First-principles data

Calculations on Tl2TiBr6 (P21/c) with r2SCAN+rVV10 yield an electric field gradient Vzz at Tl of 4.26 ×10²¹ V/m², a ηQ(Tl) of 0.49, an electric field gradient Vzz at Ti of 0.29 ×10²¹ V/m², a ηQ(Ti) of 0.39, a magnitude of the Ti quadrupole coupling constant of 1.71 MHz and a Ti NQR frequency ν_NQR (highest line) of 0.361 MHz. Calculations on BaErAgSe3 (Cmcm) with r2SCAN+rVV10 yield a distance between the nearest silver and selenium atoms of 2.60 angstrom, a distance between the nearest erbium and selenium atoms of 2.87 angstrom and a distance between the nearest barium and selenium atoms of 3.22 angstrom. Calculations on Ba2MnAs2 (Ibam) with r2SCAN+rVV10 shifted to the HSE06 gap yield an a-axis refractive index at 589 nm of 3.33, a n (E ∥ b, λ = 589 nm) of 3.28 and an index of refraction along c at a wavelength of 589 nm of 4.02. With DFT (r2SCAN), we obtain for ω-RuCu2Al7 a ρ of 4.59 g/cm^3, a signed distance to the hull of all other phases (positive above) of 18 meV/atom, a cohesive energy Ec of 4.27 eV per atom and an electronic density of states at the Fermi level N(EF) of 0.22 per eV per atom. Calculations on Ca2MnFeO5 (Pnma) (T = 600 K) with r2SCAN+U yield a κL of 2.5 W m-1 K-1, a lattice contribution to thermal conductivity in the isotopically pure limit of 2.6 W m-1 K-1, a phonon thermal conductivity κph in grains of size 100 nm of 2.3 W m-1 K-1, a lattice contribution to the thermal diffusivity of 0.80 mm²/s, a CV per unit volume of 3.16 MJ/(m³ K) and a heat-capacity-weighted phonon–phonon linewidth in per cent of frequency of 5.9. With r2SCAN+rVV10 with HSE06 band edges, we obtain for rutile-type TiO2(101) covered by Ni(111) a Schottky barrier Φn of 0.588 eV. Experiment gives Ni on TiO2 (rutile) a Schottky barrier for electrons of 1.1 eV (film, 298 K, effective barrier, thermally grown oxide on Ti, current-voltage). Calculations on Hf6Pt7Al16 (Fm-3m) with DFT (r2SCAN) yield an occupation n_5d per Hf atom of 3.2, a Hf 5d-band center vs. EF (occupied states) of -2.04 eV, an occupation n_5d per Pt atom of 9.0, a Pt 5d-band center vs. EF (occupied states) of -4.85 eV, an occupation n_3p per Al atom of 2.3 and an Al 3p-band center vs. EF (occupied states) of -4.31 eV. Calculations on LaAgAl4 (C2/m) with DFT (r2SCAN) yield an average La Bader charge of 1.35 e, an average Ag Bader charge of -1.98 e and an average Al Bader charge of 0.16 e. With hybrid DFT (HSE06), we obtain for Ti2V3Ni (R-3m) a cell volume per atom of 13.9 Å3/atom. With DFT (r2SCAN), we obtain for SrPtAs (I41md) an average Bader volume of Sr of 18.1 Å3, an average Bader volume of Pt of 27.3 Å3 and an average Bader volume of As of 24.1 Å3. With DFT (r2SCAN), we obtain for NaAgBe2F6 (C2/c) a hull distance of 2 meV/atom, a cohesive energy Ec of 4.63 eV per atom and a ρ of 3.75 g/cm^3. With r2SCAN+rVV10, we obtain for glassy Si0.92B0.08O1.76N0.13 (remark: a learned potential made the glass) a mass density of 2.207 g/cm^3, a tensile modulus of 69.993 GPa, a ⟨CN_cation⟩ of 3.918, a mean bond distance of 1.619 angstrom and an E_form of -2.758 eV per atom. Calculations on the (001) surface plane of LuAP (LuAlO3) with DFT (r2SCAN) yield a γ_surf of 1.88 J/m2. With RPBE, we obtain for CoCO3 (R-3c) a cell volume per atom of 10.0 Å3/atom. Experimentally, it has a volume of 9.39 Å³/atom (diffraction). Calculations on ZnSiAsP (I212121) with DFT (r2SCAN) yield a max. principal κL (300 K, BTE, r2SCAN) of 20.70 W m-1 K-1. With r2SCAN+rVV10, we obtain for Cs5TlCl6 (C2/m) (remark: without LO-TO splitting) a top zone-centre optical mode of 144 cm-1. With DFT (r2SCAN), we obtain for Cs2Ba2PuO6 (C2/m) a distance between the nearest plutonium and oxygen atoms of 2.09 angstrom, a distance between the nearest barium and oxygen atoms of 2.65 angstrom and a distance between the nearest cesium and oxygen atoms of 3.01 angstrom. Calculations on YInI4 (C2/m) with r2SCAN+rVV10 yield a formation enthalpy of -1.21 eV per atom. With DFT (r2SCAN), we obtain for Ba3Au2Ga2 (Immm) a dNN(Ga–Ga) of 2.48 angstrom, a distance between the nearest gold and gallium atoms of 2.69 angstrom, a distance between the nearest barium and gallium atoms of 3.36 angstrom and a distance between the nearest barium and gold atoms of 3.51 angstrom. Calculations on IrS2 (Pnma) (T = 300 K) with DFT (r2SCAN) yield a cubic force at classical thermal amplitudes (% of harmonic) of 11, a four-phonon share of heat-carrying phonon scattering in per cent of 2 and a tunnelling contribution as a percentage of thermal conductivity of 1. With DFT (r2SCAN), we obtain for InAl4S7 (Pmn21) a net magnetic moment μ of 0.00 μB/atom. Calculations on CaPd2Sn (P63/mmc) with hybrid DFT (HSE06) yield a computed energy gap of 0.00 eV. With DFT (r2SCAN), we obtain for Cu9Zn2Ga (P4/mmm) an average Cu Bader charge of -0.08 e, an average Zn Bader charge of 0.23 e and an average Ga Bader charge of 0.25 e. With DFT (r2SCAN), we obtain for a randomly mixed alloy of Ru0.75Co0.25Si (P213) a ρ of 7.90 g/cm^3. Calculations on Mg6In2N (Fm-3m) with hybrid DFT (HSE06) (remark: doubtful) yield a DOS within ~0.2 eV of EF of 0.351 states/eV per atom. Calculations on CoV3Sb2(PO4)6 (P1) with r2SCAN+U yield a net magnetic moment μ of 0.22 μB/atom. Calculations on SrCa2Sn4 (Immm) with AM05 yield a computed energy gap of 0.00 eV. Calculations on U2PN2 (P-3m1) with HSE12 yield a DOS within ~0.2 eV of EF of 0.257 states/eV per atom, a spin polarization around the Fermi energy of 100 % and a maximum site-projected spin moment of 1.309 Bohr magnetons. As measured, it has an ordered moment of 1.7 μB (for U, at 4 K, by neutron diffraction). Calculations on K2TeBr4I2 (I4/m) with DD-r2SCANH yield a computed direct band gap of 3.629 eV. With r2SCAN with HSE06's shift, we obtain for glassy ZnO-In2O3-SnO2 (34.7 mol% SnO2 and 19.8 mol% In2O3, balance ZnO) (remark: a learned potential made the glass) a refractive index at a wavelength of 633 nm of 2.122. With DFT (r2SCAN), we obtain for the (10-12) surface of LaYAg2Sn2 (P3m1) (ending in Sn over LaYAg) a workfunction of 3.94 eV. Calculations on CoB (Pnma) (T = 600 K) with DFT (r2SCAN) yield a median velocity of phonons carrying heat along the best-conducting direction of 3.2 km s⁻¹ and a median lifetime of heat-carrying phonons along the direction of highest thermal conductivity of 4.2 ps.